LuSbO4 in Cmc21 by r2SCAN → average volume per atom 13 Å³/atom
chalcopyrite copper indium selenide by PBEsol → average volume per atom 24 Å³/atom [measured: volume = 24.26 Å³/atom (diffraction)]
Au2ZrMg in Fm-3m, no. 225 by PBEsol → average volume per atom 18 Å³/atom
α-hexaboron monoxide by PET-OMat-S+D3(BJ) (machine-learned potential) → average volume per atom 7 Å³/atom [measured: volume = 7.34 Å³/atom (diffraction)]
lithium magnesium germanate in C2/m, no. 12 by PBEsol → average volume per atom 9 Å³/atom
copper sesquioxide in R-3c, no. 167 by r²SCAN+rVV10 → average volume per atom 9 Å³/atom
AuK3H5 in I4/mcm, no. 140 by r2SCAN → average volume per atom 18 Å³/atom
magnesium monoxide, (111) biaxial strain, ε = -1.2% by rigid-ion Morse (force field) → average volume per atom 9 Å³/atom [measured: unstrained MgO (Fm-3m): volume = 9.35 Å³/atom (300 K, diffraction)]
rock-salt cobaltous oxide by HSE06 → average volume per atom 10 Å³/atom [measured: volume = 9.65 Å³/atom (diffraction)]
ScRbS2 in R-3m, no. 166 by PBEsol → average volume per atom 23 Å³/atom [measured: volume = 23.98 Å³/atom (293 K, diffraction)]
scheelite-type NaO4I in I41/a by PBEsol → average volume per atom 14 Å³/atom [measured: volume = 14.18 Å³/atom (diffraction)]
Ni2Sr7O12 in R32, no. 155 by HSE06 → average volume per atom 14 Å³/atom
AlBaGe in P-6m2, no. 187 by r²SCAN+rVV10 → average volume per atom 28 Å³/atom
InCsO2 in I-42d, no. 122 by r²SCAN+rVV10 → average volume per atom 21 Å³/atom
cuprite red copper oxide by rigid-ion Morse (force field) → average volume per atom 13 Å³/atom [measured: volume = 12.96 Å³/atom (diffraction)]
FeAgK2F6 in Fm-3m, no. 225 by r²SCAN+U → average volume per atom 16 Å³/atom